Simulation summary

Within r2SCAN meta-GGA, Al2 Hf1 Ir2 Mn2 Ti1 (P-4m2) is found to have a bulk modulus of 164 GPa.
Within r²SCAN+rVV10, Mo12 Ni1 Si3 (Pmmm) is found to have a density of 9.31 g/cm³, an energy above competing phases of 19 meV/atom, a cohesive energy of 5.96 eV/atom and a states at Fermi level of 0.45 per eV per atom.
Within r²SCAN+rVV10 with HSE06 band edges, CaO (001) (rock salt type) covered by Rh (001) is found to have an electron barrier of 2.72 eV.
Within r2SCAN meta-GGA, Au1 Mg1 Zr2 (P4mm) is found to have a width of hyperbolic range of 0.00 eV and a mean interband ε2 from 800 to 2500 nm of 38.
Within r2SCAN meta-GGA, Au1 Ca2 Ge2 Si1 (Fmmm) is found to have a states at the Fermi level per eV per atom of its element (Ca 3d) of 0.16, a states at the Fermi level per eV per atom of its element (Au 5d) of 0.028, a states at the Fermi level per eV per atom of its element (Ge 4s) of 0.002, a states at the Fermi level per eV per atom of its element (Ge 4p) of 0.13 and a states at the Fermi level per eV per atom of its element (Si 3p) of 0.13.
A P-on-Zn antisite defect (PZn) in ordered chalcopyrite ZnSnP2 was studied in HSE06 hybrid DFT, where its transition level above valence band (0/-1) equals 1.43 eV and its transition level below conduction band (0/-1) equals 0.25 eV.
Within r2SCAN meta-GGA, B1 Ni2 (C2/m) is found to have a bulk modulus of 256 GPa. Experimentally, B1 Ni2 (I4/mcm) has a bulk modulus of 236.8 GPa (powder, high-pressure X-ray diffraction).
Within rVV10, a Br dopant on a Te site (BrTe) (site 1 of 4) in Mo1 Se2 Ta1 Te2 (P3m1) (1 out of 12) (remark: doubtful) is found to have a net spin moment of the cell of 0.585 μB and a largest spin moment on one atom of 0.110 μB.
Within HSE06 hybrid DFT, a H interstitial (H(i)) in zirconium-oxygen glass (33.3 at.% Zr and 66.7 at.% O) (site-to-site average) (remark: this method failed its lab check; a learned potential made the glass; the carrier often lies away from the defect) is found to have a transition level above valence band (+1/0) of 4.52 eV, a transition level below conduction band (+1/0) of 0.69 eV, a transition level above valence band (0/-1) of 3.23 eV and a transition level below conduction band (0/-1) of 1.98 eV.
Within r2SCAN meta-GGA, F1 N1 Zn2 (I-42d) is found to have an elastic constant (C11) of 92.6 GPa, an elastic constant (C12) of 90.0 GPa, an elastic constant (C13) of 86.2 GPa, an elastic constant (C33) of 159 GPa, an elastic constant (C44) of 41.3 GPa and an elastic constant (C66) of 41.5 GPa.
Within r²SCANh, As1 Mg2 Sb1 Sr1 (P3m1) is found to have a calculated smallest direct gap of 1.927 eV.
Within r2SCAN meta-GGA, Al6 Mg1 Zn2 (C2/m) is found to have a resistivity times mean free path along worst axis of 8.17 ×10⁻¹⁶ Ω m².
Within r2SCAN meta-GGA, H1 O5 S1 Sm1 (P21/c) is found to have a bulk over shear modulus of 2.41, a longitudinal sound speed of 5.45 km/s, a transverse sound speed of 2.81 km/s, a mean sound speed of 3.15 km/s, a Debye temperature of 420 K and a minimum lattice thermal conductivity of 1.2 W/(m K).
Within r2SCAN meta-GGA, the (100) surface of IrSiSe (P21/c) is found to have a surface ionization energy of 5.57 eV.
Cu1 Ga2 Zr2 (C2/m) was studied in r2SCAN meta-GGA, where its colour CIELAB (L*) equals 74, its colour CIELAB (a*) equals 2, its colour CIELAB (b*) equals 4 and its colour CIELAB (C*) equals 4.
Holes in Nb1 O6 Sn1 Ta1 (Cm) was studied in r²SCAN + spin-orbit coupling, where its highest power factor over relaxation time (300 K) equals 14 ×10¹⁰ W/(m K² s), its highest power factor over relaxation time (600 K) equals 26 ×10¹⁰ W/(m K² s) and its highest power factor over relaxation time (900 K) equals 34 ×10¹⁰ W/(m K² s).
Within r2SCAN meta-GGA, Au2 Ca5 Pd1 (Pbam) is found to have a volume of 27.7 Å³/atom.
Within r²SCAN+rVV10, Ag3 Bi1 Se3 (R-3) is found to have an energy above hull of 55 meV/atom, a cohesive energy of 3.07 eV/atom, a density of 7.62 g/cm³ and a formation energy with spin-orbit coupling of -0.150 eV/atom.
Within r²SCAN+U, GaCrNbO6 (P42nm) is found to have a Curie temperature of 16 K, a mean field temperature of 20 K, a Curie Weiss temperature of 20 K, a magnon bandwidth of 10 meV, a spin wave stiffness of 24 meV Å² and an exchange stiffness of 0.21 pJ/m.
Within r2SCAN meta-GGA, Eu1 Na1 Tl2 (Fm-3m) is found to have a sizes of spin moments (with spin-orbit coupling, Eu) of 6.86 μB.
Within HSE06 hybrid DFT, Am1 O10 Pa4 (R-3m) is found to have a calculated band gap of 0.00 eV.
C8H14N2O7 (P-1) was studied in r²SCAN+rVV10, where its electron density of states mass equals 15 m_e, its effective density of conduction states at 300 K equals 1.5e+21 per cm³, its distance to the next conduction band equals 0.01 eV, its hole mass equals 4.9 m_e, its hole density of states mass equals 6.0 m_e and its effective density of valence states at 300 K equals 3.6e+20 per cm³.
Within r²SCAN with HSE06 band edges, the Ti vacancy (VTi) in Ge1 O4 Ti1 (Cmmm) is found to have a transition level above valence band (0/-4) of 1.18 eV and a transition level below conduction band (0/-4) of 1.72 eV.
Within HSE06 hybrid DFT, Se0.68Si0.18Ge0.14 glass (remark: a learned potential made the glass) is found to have a calculated gap without tail states of 2.499 eV.